{"formula": "Au2BaCaIn2", "sg": "P-3m1", "xc": "r2SCAN", "bulk modulus [GPa]": 48}
{"formula": "La6C2NF3", "sg": "C2/m", "xc": "r2SCAN", "bulk modulus [GPa]": 83}
{"formula": "LaSe3Y2", "sg": "P-3m1", "xc": "r2SCAN+rVV10", "bulk modulus [GPa]": 83}
{"formula": "Cu3Sr2", "sg": "P-3m1", "xc": "r2SCAN+rVV10", "bulk modulus [GPa]": 36}
{"formula": "GaLaO3", "sg": "P4/mbm", "expt.": "GaLaO3 (Pnma): bulk modulus = 165 GPa (second-order Birch-Murnaghan fit to published V-P data)", "xc": "r2SCAN", "bulk modulus [GPa]": 193}
{"formula": "CoFeNi14", "sg": "Amm2", "xc": "MACE-MPA-0 (machine-learned potential)", "bulk modulus [GPa]": 207}
{"formula": "Cl2Te3", "sg": "P21/c", "xc": "r2SCAN+rVV10", "bulk modulus [GPa]": 19}
{"formula": "DyPt2Si", "sg": "Pnma", "xc": "r2SCAN", "bulk modulus [GPa]": 160}
{"formula": "Ag2Zr", "sg": "Cmcm", "xc": "r2SCAN", "bulk modulus [GPa]": 118}
{"formula": "Au4TaTi", "sg": "P4/mmm", "xc": "r2SCAN", "bulk modulus [GPa]": 163}
{"formula": "CaCoF6", "sg": "R-3", "xc": "r2SCAN+U", "bulk modulus [GPa]": 23}
{"formula": "CrInS4Zn", "sg": "Imma", "xc": "r2SCAN", "bulk modulus [GPa]": 85}